Simulation summary

At the GGA-PBEsol level, a Ca₄BiTe₂I(100) slab (I4/mmm) (t_film = 12.7 Å) shows a theoretical smallest direct gap of 1.115 eV.
At the DD-r2SCANH level, La2YAlO6 (R-3) shows a theoretical smallest direct gap of 6.994 eV.
According to HSE, CdGa₂O₄ (Fd3̄m) (with the lattice vectors of ZnGa₂O₄) has a theoretical smallest direct gap of 4.168 eV. In the lab, unstrained CdGa2O4 (Fd-3m) shows a band gap of 3.5 eV (powder, diffuse reflectance).
At the HSE level, CaSiTeO₆ (P6̄c2) (+4.5% strain along the [0001] axis, no transverse cell relaxation) shows a theoretical smallest direct gap of 5.514 eV.
At the HSE level, CsCdCl₃ (P6₃/mmc) shows a theoretical smallest direct gap of 5.098 eV. Experiment gives CsCdCl3 (hexagonal perovskite, P63/mmc) an optical gap of 5.13 eV (nanostructure, diffuse reflectance UV-vis).
According to GGA-PBEsol, CsK2InCl6 (R3) (+2% biaxial strain in the (0001) plane, other dimensions held) has a theoretical smallest direct gap of 3.846 eV.
According to DD-PBE0, CaGeTe2 (Pm) has a theoretical smallest direct gap of 1.263 eV.
At the r2SCAN0 level, CaHgI₂ (R3̄m) ((112̄0) biaxial strain, ε = +1.5%) shows a theoretical smallest direct gap of 5.181 eV.
At the r²SCAN level, La4AlGa3O12 (P-1) shows a theoretical smallest direct gap of 4.815 eV.
At the HSE06+D3 level, S (Cmcm) (6 GPa) shows a theoretical smallest direct gap of 1.484 eV and a hole mass (harmonic mean over directions) of 0.394 m_e.
According to DFT-LDA, Ga₂AlSb₂P (Imm2) has a theoretical smallest direct gap of 0.856 eV.
At the HSE level, hexagonal BN shows a theoretical smallest direct gap of 5.988 eV. Measurements on BN (hexagonal (layered), P63/mmc) find a smallest direct gap of 6.42 eV (film, 300 K, photocurrent excitation spectroscopy).
At the GGA-PBEsol level, InAlN2 (P-4m2) (at 2 GPa) shows a theoretical smallest direct gap of 1.158 eV. In experiments on Al0.5In0.5N (alloy, wurtzite, P63mc), the optical gap is 2.56 eV (film, sputtered on sapphire, degenerate n-type 10^20-10^21 cm-3, Burstein-Moss shifted).
According to HSE, ScAgTe2 (P-421m) has a theoretical smallest direct gap of 1.080 eV.
At the GW (G0W0 from HSE06) level, NaAlSe₂ (I4̄2d) (with the lattice vectors of AgAlSe₂) shows a theoretical smallest direct gap of 5.226 eV.
According to evGW0@r2SCAN, Pb5S2Se2Te (C2/m) (-1.5% uniaxial strain along [010]) has a theoretical smallest direct gap of 0.714 eV.